DFT results

Task: estimate the r²SCAN+rVV10 result for Cs3InBr6 (space group P21/c).
Answer: ρ 4.05 g/cm^3, energy relative to the most stable decomposition products 49 meV atom⁻¹ and cohesion energy 3.04 eV/atom

Q: What does PBEsol, harmonic give for Au$_2$Be (space group I4/mmm, no. 139) (element: Au)?
A: The 1D u$_{rms}$ (Au, 298 K, PBEsol) is 0.090 Å.

Task: estimate the r²SCAN result for B2 YIr (space group Pm-3m, no. 221).
Answer: V/N 19.9 A^3/atom
As measured, it has a volume of 19.65 Å³/atom (diffraction).

Task: estimate the GGA-PBEsol result for HfRuTi$_2$N$_4$ (space group P4mm, no. 99).
Answer: formation energy per atom -1.28 eV/atom

Task: estimate the GGA-PBE result for ZrGeAs (space group P4/nmm, no. 129).
Answer: V/N 19.1 A^3/atom

Q: What does r²SCAN+rVV10 give for KHgP (space group P6$_3$/mmc, no. 194)?
A: The computed band-gap energy is 0.00 eV.

Q: What does r²SCAN+rVV10 give for Rb2NaH2(BH4) (space group P3m1)?
A: The net spin moment is 0.00 μ_B/atom.

Task: estimate the r²SCAN result for LaPt$_5$ (space group P6/mmm, no. 191).
Answer: maximum zone-center phonon frequency without the nonanalytic correction 218 1/cm, lowest optic-mode frequency ω$_{opt}$,min 45 1/cm and in-phase vibration frequency of La and its periodic replicas 82 1/cm

Q: What does GGA-PBE give for TaWCu$_2$ (space group Fm-3m, no. 225) (remark: doubtful: it includes the strain energy of another functional's geometry)?
A: The formation energy per atom is 0.42 eV/atom.

Q: What does r²SCAN+rVV10 give for cubic antiperovskite K$_3$OBr?
A: The average effective mass of the heavier carrier is 1.83 mₑ.

Q: What does r²SCAN, of the electrons alone, at long wavelengths give for h-lithium borohydride?
A: The optical index n is 1.536 and the double refraction is 0.033.

Q: What does r²SCAN+rVV10 give for ThMnSbN (space group P4/nmm, no. 129)?
A: The formation energy per atom is -1.28 eV/atom.